Simulation summary

1. Li₂SiO₃ (space group Cmc2₁): r2SCAN bulk over shear modulus 1.49, longitudinal sound speed 7.81 km/s, transverse sound speed 4.65 km/s, mean sound speed 5.15 km/s, Debye temperature 717 K, minimum lattice thermal conductivity 2.1 W/(m K)
2. RbGaS₂ (rubidium gallium sulfide) (space group C2/c): r2SCAN+rVV10 bulk over shear modulus 1.96, longitudinal sound speed 4.07 km/s, transverse sound speed 2.24 km/s, mean sound speed 2.50 km/s, Debye temperature 251 K, minimum lattice thermal conductivity 0.54 W/(m K)
3. RhPtZn₄Ge₂ (rhodium platinum zinc germanide) (space group P-6m2): r2SCAN (remark: metallic, and in good metals electrons carry most of the heat) bulk over shear modulus 3.05, longitudinal sound speed 4.51 km/s, transverse sound speed 2.15 km/s, mean sound speed 2.42 km/s, Debye temperature 289 K, minimum lattice thermal conductivity 0.79 W/(m K)
4. anhydrous carnotite (KUVO₆): r2SCAN bulk over shear modulus 2.17, longitudinal sound speed 3.66 km/s, transverse sound speed 1.95 km/s, mean sound speed 2.18 km/s, Debye temperature 254 K, minimum lattice thermal conductivity 0.65 W/(m K)
5. Ba₃Ho₂Cu₂PtO₁₀ (space group C2/m): r2SCAN bulk over shear modulus 2.10, longitudinal sound speed 4.97 km/s, transverse sound speed 2.68 km/s, mean sound speed 2.99 km/s, Debye temperature 367 K, minimum lattice thermal conductivity 0.98 W/(m K)
6. intermetallic ScZrCu₄Al₂ (space group P4/mmm): r2SCAN (remark: metallic, and in good metals electrons carry most of the heat) bulk over shear modulus 2.19, longitudinal sound speed 5.78 km/s, transverse sound speed 3.08 km/s, mean sound speed 3.44 km/s, Debye temperature 418 K, minimum lattice thermal conductivity 1.1 W/(m K)
7. Y₆InSe₅ (yttrium indium selenide) (space group C2/m): r2SCAN+rVV10 (remark: metallic, and in good metals electrons carry most of the heat) bulk over shear modulus 1.71, longitudinal sound speed 4.83 km/s, transverse sound speed 2.77 km/s, mean sound speed 3.07 km/s, Debye temperature 314 K, minimum lattice thermal conductivity 0.68 W/(m K)
8. K₃PaF₈ (potassium protactinium fluoride) (space group I4/mmm): r2SCAN bulk over shear modulus 1.94, longitudinal sound speed 3.94 km/s, transverse sound speed 2.17 km/s, mean sound speed 2.42 km/s, Debye temperature 280 K, minimum lattice thermal conductivity 0.69 W/(m K)
9. LiCa₃SbO₆ (space group R-3c): r2SCAN bulk over shear modulus 1.76, longitudinal sound speed 6.48 km/s, transverse sound speed 3.68 km/s, mean sound speed 4.09 km/s, Debye temperature 525 K, minimum lattice thermal conductivity 1.4 W/(m K)
10. SiO₂ (space group Cc): r2SCAN bulk over shear modulus 0.89, longitudinal sound speed 4.90 km/s, transverse sound speed 3.29 km/s, mean sound speed 3.59 km/s, Debye temperature 434 K, minimum lattice thermal conductivity 1.1 W/(m K); vs lab value: SiO2 (C2/c): mean speed of sound 5.042 km/s (measured elastic constants); SiO2 (amorphous): transverse speed of sound 3765 m/s (293 K, fused quartz); SiO2 (amorphous, fused quartz): longitudinal speed of sound 5970 m/s (ultrasound); SiO2 (low quartz, P3121): Debye temperature 574 K (from elastic constants, from averaged shear and compressional velocities)
11. Sr2Pt2Zn15 (space group R-3m): r2SCAN (remark: metallic, and in good metals electrons carry most of the heat) bulk over shear modulus 2.11, longitudinal sound speed 4.01 km/s, transverse sound speed 2.16 km/s, mean sound speed 2.42 km/s, Debye temperature 283 K, minimum lattice thermal conductivity 0.72 W/(m K)
12. Fe₄Co₈AlSi₃ (iron cobalt aluminum silicide) (space group R-3m): r2SCAN (remark: metallic, and in good metals electrons carry most of the heat) bulk over shear modulus 1.83, longitudinal sound speed 7.19 km/s, transverse sound speed 4.04 km/s, mean sound speed 4.50 km/s, Debye temperature 601 K, minimum lattice thermal conductivity 1.7 W/(m K)
13. Sc3P2Se (space group P-3m1): r2SCAN (remark: metallic, and in good metals electrons carry most of the heat) bulk over shear modulus 1.42, longitudinal sound speed 6.89 km/s, transverse sound speed 4.15 km/s, mean sound speed 4.59 km/s, Debye temperature 509 K, minimum lattice thermal conductivity 1.2 W/(m K)
14. intermetallic CaAgIn₃ (space group I4mm): r2SCAN (remark: metallic, and in good metals electrons carry most of the heat) bulk over shear modulus 2.23, longitudinal sound speed 3.62 km/s, transverse sound speed 1.92 km/s, mean sound speed 2.14 km/s, Debye temperature 217 K, minimum lattice thermal conductivity 0.48 W/(m K)
15. cubic double perovskite Ba₂YRuO₆: r2SCAN bulk over shear modulus 1.79, longitudinal sound speed 6.39 km/s, transverse sound speed 3.62 km/s, mean sound speed 4.02 km/s, Debye temperature 490 K, minimum lattice thermal conductivity 1.3 W/(m K)
16. double perovskite LiBa₂OsO₆: r2SCAN bulk over shear modulus 2.08, longitudinal sound speed 4.69 km/s, transverse sound speed 2.54 km/s, mean sound speed 2.83 km/s, Debye temperature 356 K, minimum lattice thermal conductivity 0.97 W/(m K)